Task: estimate the MACE-MPA-0 (machine-learned potential) result for Hg7 Se5 Te2 in R3m.
Answer: second-order elastic constant C44 12.31 GPa, isotropic Poisson ratio (VRH) 0.339, aggregate compressional wave velocity VP 2.780 km/s, vt (polycrystal) 1.372 km/s and elastic-constant Debye temperature TD 143.2 K

Q: What does r²SCAN give for As7 Ca2 Co12 in P6̄?
A: The mean Ca Bader volume is 11.9 Å³, the mean Co Bader volume is 11.6 Å³ and the mean As Bader volume is 16.6 Å³.

Q: What does r²SCAN give for Ga1 Mg1 Pt2 Sr1 in I4̄m2?
A: The elastic tensor component C11 is 117 GPa, the elastic tensor component C12 is 63.4 GPa, the elastic tensor component C13 is 81.2 GPa, the elastic tensor component C33 is 139 GPa, the elastic tensor component C44 is 31.8 GPa and the elastic tensor component C66 is 29.3 GPa.

Q: What does r2SCAN + spin-orbit coupling give for As2 In1 Na3 in P2₁/c?
A: The spin splitting ΔEVB is 0.00 meV, the k-linear spin-splitting coefficient of the valence band is 0.00 eV Å, the conduction-band spin splitting is 0.00 meV and the coefficient α of the linear-in-k spin splitting in the conduction band is 0.00 eV Å.

Q: What does GGA-PBEsol give for InBi (indium bismuthide) in P6̄m2 (-2% uniaxial strain along [0001]) (remark: doubtful)?
A: The energy relative to the unstrained structure is 0.993 meV/atom.

Q: What does r2SCAN + spin-orbit coupling give for O6 Rb1 Sb1 Te1 in P312?
A: The spin splitting ΔEVB is 2 meV and the conduction-band spin splitting is 0.00 meV.

Task: estimate the r²SCAN result for Ge3 La3 Pd2 in Cmcm.
Answer: absorption cross section per particle volume (C_abs/V) for a small sphere immersed in water, 400 to 700 nm 15 μm²/μm³ and absorption cross section per particle volume (C_abs/V) for a small sphere immersed in water, 700 to 1350 nm 6.4 μm²/μm³

Q: What does r2SCAN + spin-orbit coupling give for holes in the valence band of F7 P1 Sr1 in P1̄?
A: The Seebeck coefficient S at room temperature and doping concentration 1e+18 cm⁻³ is 707 μV K⁻¹, the Seebeck coefficient S at room temperature and doping concentration 1e+19 cm⁻³ is 509 μV K⁻¹, the Seebeck coefficient S at room temperature and doping concentration 1e+20 cm⁻³ is 309 μV K⁻¹ and the Seebeck coefficient S at room temperature and doping concentration 1e+21 cm⁻³ is 94 μV K⁻¹.

Experiment gives Co2CrGa (Fm-3m) a saturation moment per atom of 0.7525 μB.
Task: estimate the r²SCAN result for Co₂CrGa Heusler alloy.
Answer: magnetization 0.79 T and spin polarization at EF 66 %

Q: What does DFT-LDA give for Co3Si in Pmmn?
A: The magnetization M is 0.68 Bohr magnetons per atom.

Task: estimate the HSE result for the (010) facet of Cr1 Ge2 La6 S14 in P1 (terminated by S over S and La, from the bulk band edges).
Answer: surface ionization potential 5.38 eV

Q: What does HSE give for CsPbMn2Cl8 in P-3?
A: The maximum absolute site-projected moment within Mn spheres is 4.21 μ_B and the maximum absolute site-projected moment within Pb spheres is 0.15 μ_B.

Q: What does HSE06 + spin-orbit coupling give for electron transport in B2 O5 Th1 in C2/c?
A: The Seebeck coefficient S at room temperature and doping concentration 1e+18 cm⁻³ is -394 μV K⁻¹, the Seebeck coefficient S at room temperature and doping concentration 1e+19 cm⁻³ is -205 μV K⁻¹ and the Seebeck coefficient S at room temperature and doping concentration 1e+20 cm⁻³ is -68 μV K⁻¹.

Q: What does r2SCAN+rVV10 give for C26H28CoN4O12 in P-1?
A: The magnetization M is 0.04 Bohr magnetons per atom.

Task: estimate the r²SCAN result for Ag2SiO3 in P212121.
Answer: elastic tensor component C11 142 GPa, elastic tensor component C12 90.0 GPa, elastic tensor component C13 92.3 GPa, elastic tensor component C22 111 GPa, elastic tensor component C23 88.0 GPa and elastic tensor component C33 106 GPa

Q: What does r²SCAN give for SrNi2Al5 in Immm?
A: The compression modulus is 84 GPa.

Q: What does PET-MAD-S 1.6 (machine-learned potential) give for Cs2 Ge1 P2 in Ibam?
A: The lowest zone-center optical phonon frequency (negative if imaginary) is 40.26 1/cm.

Task: estimate the r²SCAN result for Au4 Mg3 Ta3 W2 in P4mm.
Answer: compression modulus 142 GPa

Task: estimate the r²SCAN result for Ag1 Al3 La12 in P4/mmm.
Answer: absorption cross section per particle volume (C_abs/V) for a small sphere immersed in water, 400 to 700 nm 15 μm²/μm³ and absorption cross section per particle volume (C_abs/V) for a small sphere immersed in water, 700 to 1350 nm 3.7 μm²/μm³

Task: estimate the vdW-DF3-opt2 result for SrMgAg in P4/nmm.
Answer: cell volume per atom 27.9 Å³ per atom

Task: estimate the r²SCAN result for Ca3 Li2 Mg1 N6 Si2 in C2/m.
Answer: splitting of the top two valence bands 0.16 eV

Q: What does r2SCAN+rVV10 with HSE06 band edges give for K on the Ba site in B1 barium sulphide (remark: further charges may be stable)?
A: The full width at half maximum of the emission band at room temperature for electron capture at charge 0 is 0.37 eV.

Task: estimate the r²SCAN result for Ni3 Rh1 Sc2 Si4 in P4̄m2.
Answer: absorption cross section per particle volume (C_abs/V) for a small sphere immersed in water, 400 to 700 nm 16 μm²/μm³ and absorption cross section per particle volume (C_abs/V) for a small sphere immersed in water, 700 to 1350 nm 6.6 μm²/μm³

Q: What does r²SCAN give for Al1 C2 Cu1 Mn4 in P6̄m2?
A: The plasma energy ħω_p is 1.71 eV, the vF,rms is 2.36 ×10⁵ m/s, the ρ0λ product is 42.6 ×10⁻¹⁶ Ω m², the lowest plasma frequency ωp is 1.18 eV, the largest principal plasma frequency is 1.92 eV and the resistivity–mean free path product along the best axis is 32.8 ×10⁻¹⁶ Ω m².